Benchmark for hcp Sc (P63/mmc)

Cohesive energy. In the lab it is 376 kJ/mol, or 3.9 eV per atom (sublimation enthalpy), 88 kcal/mol, or 3.82 eV per atom (heat of atomization at 298 K), 93 kcal/mol, or 4.03 eV per atom (298 K) and 3.93 eV per atom (0 K). Calculations give 4.12 eV/atom with PBE, 4.03 eV/atom with r²SCAN and 4.21 eV/atom with r2SCAN+rVV10.

Shear modulus. In the lab it is 29.4 GPa (298 K), 29.1 GPa (α, close-packed hexagonal, 300 K) and 28.8 GPa (hcp, polycrystal). Calculations give 24.59 GPa with PET-OMat-S (machine-learned potential), 34.4 GPa with PBEsol, 36.8 GPa with LDA, 41.4 GPa with r2SCANh, 29.24 GPa with r²SCAN, 32.8 GPa with rVV10, 34.81 GPa with PET-MAD-S 1.6 (machine-learned potential), 37.7 GPa with r2SCAN+rVV10, 31.77 GPa with PBE, 33.8 GPa with vdW-DF3-opt2, 43.8 GPa with PBE0, 25.23 GPa with PET-OMAD-S (machine-learned potential), 41.2 GPa with HSE06 and 46 GPa with r2SCAN0.

Thermal expansion at 300 K. Measurements give 10.2 10⁻⁶/K (polycrystal, 295 K, CRC Handbook value), 10 10⁻⁶/K, 10.26 10⁻⁶/K (hcp (α), 298 K, average over directions) and 10.1 10⁻⁶/K (293 K). Calculations give 8.889 10⁻⁶/K with PBEsol, 8.456 10⁻⁶/K with PET-OMAD-S (machine-learned potential) and 9.9 10⁻⁶/K with r²SCAN.